First-principles data

DFT-r2SCAN run on Ga2AuBa6N [P21/c] finished: average volume per atom = 38.1 A^3/atom
DFT-r2SCAN run on Hf3Sc2N4 [C2/m] finished: average volume per atom = 12.8 A^3/atom
DFT-HSE06 run on anhydrous copper nitroprusside (CuFeC5N6O), +1.2% (001) biaxial strain finished: average volume per atom = 20.3 A^3/atom
r2SCAN+U run on KGe2V3O9 [P63/mmc] finished: average volume per atom = 13.7 A^3/atom
DFT-PBEsol run on Ba4Sb3AsO14 [C2/m] finished: average volume per atom = 14.3 A^3/atom
vdW-DF-cx run on cerium nitride [Fm-3m] finished: average volume per atom = 15.7 A^3/atom; vs observed: volume = 15.73 Å³/atom (diffraction)
DFT-r2SCAN run on δ-Al3Pd2 [P-3m1], -1% (11-20) biaxial strain finished: average volume per atom = 15.7 A^3/atom
DFT-r2SCAN run on Re2RbCs3O8 [C2/m] finished: average volume per atom = 22.6 A^3/atom